YFeSi (space group P4/nmm) was studied in DFT-PBE, where its calculated band gap equals 0.00 eV. Within r²SCAN+rVV10, a HfAu2(001) slab (space group I4/mmm) is found to have a work function of 5.36 eV. Within DFT (r2SCAN), CaYMn2Si2 (space group P4mm) is found to have a largest atomic moment of 3.63 μB, a magnetisation of 0.00 T, a size of the spin polarisation at Fermi level of 0.0 % and a lead of parallel spins over the best other order of -214 meV per magnetic atom. Within rev-vdW-DF2, rhombohedral Bi2Se3 is found to have a formation energy of -0.38 eV per atom. In the lab, Bi2Se3 (R-3m) shows a formation enthalpy of -33.9 kcal/mol (298 K, vapour pressure). HfWTiC3 (space group P3m1) (fixed HfWVC3 cell) was studied in DFT-PBEsol, where its resistivity at 300 K equals 48.1 μΩ cm. HgAs2O6 (space group P6_3/mcm) was studied in DFT (r2SCAN), where its volume equals 11.5 Å³ per atom. Experimentally, HgAs2O6 (P-31m) has a volume of 11.28 Å³/atom (293 K, diffraction). Within the study of doping limits (r²SCAN, against HSE06's band edges), KCdP (space group P4/nmm) is found to have a p-type doping limit above the valence-band top of -0.41 eV and a n-type doping limit below the conduction-band bottom of -0.11 eV. MgTa2O3N2 (space group C2/m) was studied in hybrid DFT (HSE06), where its calculated least direct gap equals 2.80 eV. Within rev-vdW-DF2, Sn2BiTaO6 (space group Pmm2) (remark: doubtful) is found to have a hole mass (harmonic mean over directions) of 2.082 m_e. Within rev-vdW-DF2, α-BiB3O6 (space group C2) is found to have a volume of 11.3 Å³ per atom. When it is measured, the volume is 11.13 Å³/atom (diffraction). Within hybrid DFT (HSE06), CuAu-ordered GaAlAs2 (space group P-4m2) is found to have a calculated band gap of 1.79 eV. Sb at the Sn position (SbSn) (next to 4 S and 2 Te) in ordered SnS1.5Te0.5 (space group Ima2) (on 1 of 8 sublattice sites) was studied in DFT (LDA) (remark: doubtful: it includes the strain energy of another functional's geometry), where its substitution energy equals 0.54 eV. Within DFT-PBEsol, LaCo2B2 (space group I4/mmm) (+2% strain applied along the [001] axis) (remark: without LO-TO splitting) is found to have a highest zone-center phonon frequency of 613 cm⁻¹. zinc-blende GaAs (space group F-43m) (-1.2% biaxial strain in the (001) plane) was studied in PET-MAD-S 1.6 (machine-learned potential), where its volume equals 22.5 Å³ per atom. Experimentally, unstrained GaAs (F-43m) has a volume of 22.59 Å³/atom (diffraction). Within vdW-DF-C09, Ge2SbScS5 (space group P3m1) is found to have a hole mass (harmonic mean over directions) of 0.559 m_e. RhBO3 (space group R-3c) was studied in DFT-PBE, where its formation energy equals -1.52 eV per atom.